First-principles data

Mn12Hf2P7 (P-6) was studied in r2SCAN, where its energy above hull equals 13 meV/atom, its cohesive energy equals 4.28 eV/atom, its states at Fermi level equals 0.53 per eV per atom, its unenhanced Sommerfeld coefficient equals 26.0 mJ/(mol K²), its density equals 7.59 g/cm³ and its formation energy with spin-orbit coupling equals -0.696 eV/atom.
Na2Zn7Sn2As8 (P-4m2) was studied in a learned potential, harmonic, on a structure that the potential relaxed and DFT didn't, where its ratio of the lowest phonon gap's upper edge to its lower (1 if there is no gap) by a learned potential equals 1, its zero-point energy by a learned potential equals 27.9 meV per atom and its vibrational entropy at 298 K by a learned potential equals 697 J/(mol K).
Co2YSi2 (I4/mmm) was studied in PBEsol+DMFT, where its electronic heat capacity coefficient γ equals 7.980 mJ/(mol K²).
La2Ag2In3 (C2/m) was studied in r2SCAN, where its energy above hull equals 75 meV/atom, its cohesive energy equals 3.44 eV/atom, its states at Fermi level equals 0.61 per eV per atom, its unenhanced Sommerfeld coefficient equals 10.15 mJ/(mol K²) and its density equals 7.73 g/cm³.
Within r2SCAN+rVV10, melt-quenched amorphous Se31Te27Sb22Ge20 (remark: a learned potential made the glass) is found to have a vibrational entropy at 300 K of 5.47 k_B per atom and a zero-point energy of 21.5 meV/atom.
In the lab, Nb2Ca2O7 (P21) shows a standard entropy of 212.4 J/(mol K) (298.15 K, relaxation calorimetry). Within r2SCAN, Nb2Ca2O7 (P-1) is found to have a vibrational entropy (50 K) of 15 J/(mol K), a vibrational entropy (100 K) of 60 J/(mol K), a vibrational entropy (200 K) of 155 J/(mol K), a vibrational entropy (298 K) of 232 J/(mol K), a vibrational entropy (600 K) of 396 J/(mol K) and a vibrational entropy (1000 K) of 529 J/(mol K).
Within r2SCAN, SrIr2Al10 (Cmcm) is found to have an energy above hull of 0.0 meV/atom, a cohesive energy of 4.56 eV/atom, a states at Fermi level of 0.14 per eV per atom, an unenhanced Sommerfeld coefficient of 4.4 mJ/(mol K²), a density of 5.73 g/cm³ and a formation energy with spin-orbit coupling of -0.551 eV/atom.
Within r2SCAN+rVV10, corderoite (Hg3S2Cl2) is found to have a vibrational entropy (50 K) of 69.3 J/(mol K), a vibrational entropy (100 K) of 140.0 J/(mol K), a vibrational entropy (200 K) of 237.3 J/(mol K), a vibrational entropy (298 K) of 301.7 J/(mol K), a vibrational entropy (600 K) of 420.0 J/(mol K) and a vibrational entropy (1000 K) of 508.2 J/(mol K).
Within r2SCAN, Ti2Ru3As2 (R3m) is found to have a vibrational entropy (50 K) of 9.1 J/(mol K), a vibrational entropy (100 K) of 49.0 J/(mol K), a vibrational entropy (200 K) of 133.0 J/(mol K), a vibrational entropy (298 K) of 194.6 J/(mol K), a vibrational entropy (600 K) of 311.5 J/(mol K) and a vibrational entropy (1000 K) of 399.0 J/(mol K).
Hf2Pd9Te (P4/mmm) was studied in r2SCAN, where its energy above hull equals 26 meV/atom, its cohesive energy equals 4.99 eV/atom, its states at Fermi level equals 0.47 per eV per atom, its unenhanced Sommerfeld coefficient equals 13.3 mJ/(mol K²), its density equals 12.33 g/cm³ and its formation energy with spin-orbit coupling equals -0.660 eV/atom.
In the lab, SiO2 (alpha quartz, P3121) shows a standard entropy of 41.84 J/(mol K). In the lab, SiO2 (amorphous, fused silica) shows a linear thermal expansion coefficient of 0.55 10⁻⁶/K (mean). In the lab, SiO2 (low quartz (α), P3121) shows a heat capacity of 44.39 J/(mol K) (298 K). In the lab, SiO2 (quartz, P3121) shows a Grüneisen parameter of 0.71 (298 K). Within PET-OMAD-S (machine-learned potential), SiO2 (I41/amd) is found to have a lowest optical phonon at the zone centre (negative if imaginary) of 336.0 cm⁻¹, a mean linear thermal expansion coefficient at 300 K of 3.569 10⁻⁶/K, a mean Grüneisen parameter at 300 K of 0.875, a heat capacity at constant pressure at 300 K of 43.62 J/(mol K) and an entropy at 298.15 K of 29.142 J/(mol K).
Within r2SCAN, GaV4GeN2 (P-6m2) is found to have an energy above hull of 45 meV/atom, a cohesive energy of 5.20 eV/atom, a states at Fermi level of 0.51 per eV per atom, an unenhanced Sommerfeld coefficient of 9.52 mJ/(mol K²) and a density of 6.57 g/cm³.
Within r2SCAN, Nb5Sr4O15 (C2/m) is found to have an energy above hull of 1 meV/atom, a cohesive energy of 6.54 eV/atom, a states at Fermi level of 0.21 per eV per atom, an unenhanced Sommerfeld coefficient of 12.2 mJ/(mol K²) and a density of 5.45 g/cm³.
Within r2SCAN, Ac2O2Se (P-3m1) is found to have a vibrational entropy (50 K) of 19.0 J/(mol K), a vibrational entropy (100 K) of 56.5 J/(mol K), a vibrational entropy (200 K) of 117.5 J/(mol K), a vibrational entropy (298 K) of 161.0 J/(mol K), a vibrational entropy (600 K) of 243.5 J/(mol K) and a vibrational entropy (1000 K) of 306.5 J/(mol K).
Rh6MoTa (P-6m2) was studied in PBEsol+DMFT, where its electronic heat capacity coefficient γ equals 15.472 mJ/(mol K²).
Within a learned potential, harmonic, at constant volume, on a structure that the potential relaxed and DFT didn't, (NO)(PF6) (P1) is found to have a harmonic heat capacity at 298 K by a learned potential of 158.4 J/(mol K).
NbErO4 (C2/c) was studied in r2SCAN, where its isochoric heat capacity (50 K) equals 17.4 J/(mol K), its isochoric heat capacity (100 K) equals 48.6 J/(mol K), its isochoric heat capacity (200 K) equals 90.6 J/(mol K), its isochoric heat capacity (298 K) equals 113.4 J/(mol K), its isochoric heat capacity (600 K) equals 138.0 J/(mol K) and its isochoric heat capacity (1000 K) equals 145.2 J/(mol K).
Within r2SCAN, Nb5PbSe8 (C2/m) is found to have an energy above hull of 87 meV/atom, a cohesive energy of 4.84 eV/atom, a states at Fermi level of 0.33 per eV per atom, an unenhanced Sommerfeld coefficient of 10.9 mJ/(mol K²), a density of 7.31 g/cm³ and a formation energy with spin-orbit coupling of -0.895 eV/atom.
YRu2Cu3 (P6/mmm) was studied in PBEsol+DMFT, where its electronic heat capacity coefficient γ equals 12.840 mJ/(mol K²).
Measurements on Mn (I-43m) find a Grüneisen parameter of 2.42 (derived from expansion, compressibility and heat capacity). Measurements on Mn (alpha, I-43m) find a heat capacity of 26.32 J/(mol K) (298 K). Measurements on Mn (complex bcc, I-43m) find a linear thermal expansion coefficient of 22 10⁻⁶/K (293 K). Measurements on Mn (complex cubic, I-43m) find a linear thermal expansion coefficient of 22.8 10⁻⁶/K (293 to 373 K). Measurements on Mn (cubic) find a linear thermal expansion coefficient of 21.6 10⁻⁶/K (298 K). hcp Mn (P63/mmc) was studied in PBEsol, where its lowest optical phonon at the zone centre (negative if imaginary) equals 128.6 cm⁻¹, its mean linear thermal expansion coefficient at 300 K equals 8.968 10⁻⁶/K, its thermal expansion coefficient across the c axis at 300 K equals 10.66 10⁻⁶/K, its thermal expansion coefficient along the c axis at 300 K equals 5.584 10⁻⁶/K, its mean Grüneisen parameter at 300 K equals 2.184 and its heat capacity at constant pressure at 300 K equals 24.25 J/(mol K).
Within r2SCAN, InLa3Ge (Fmmm) is found to have an energy above hull of 49 meV/atom, a cohesive energy of 4.31 eV/atom, a states at Fermi level of 0.67 per eV per atom, an unenhanced Sommerfeld coefficient of 7.85 mJ/(mol K²) and a density of 6.64 g/cm³.
Within r2SCAN, ordered Hf0.5Ti0.5Zn3 (P4/mmm) is found to have an energy above hull of 27 meV/atom, a cohesive energy of 2.70 eV/atom, a states at Fermi level of 0.58 per eV per atom, an unenhanced Sommerfeld coefficient of 5.44 mJ/(mol K²), a density of 8.39 g/cm³ and a formation energy with spin-orbit coupling of -0.216 eV/atom.
Sc4AuSe2S (P2/m) was studied in r2SCAN, where its energy above hull equals 77 meV/atom, its cohesive energy equals 5.05 eV/atom, its states at Fermi level equals 0.58 per eV per atom, its unenhanced Sommerfeld coefficient equals 11.04 mJ/(mol K²), its density equals 5.83 g/cm³ and its formation energy with spin-orbit coupling equals -1.624 eV/atom.
InBiSe2 (R-3m) was studied in PBEsol, where its lowest optical phonon at the zone centre (negative if imaginary) equals 63.80 cm⁻¹, its mean linear thermal expansion coefficient at 300 K equals 19.14 10⁻⁶/K, its mean Grüneisen parameter at 300 K equals 1.616, its heat capacity at constant pressure at 300 K equals 100.84 J/(mol K) and its entropy at 298.15 K equals 194.36 J/(mol K).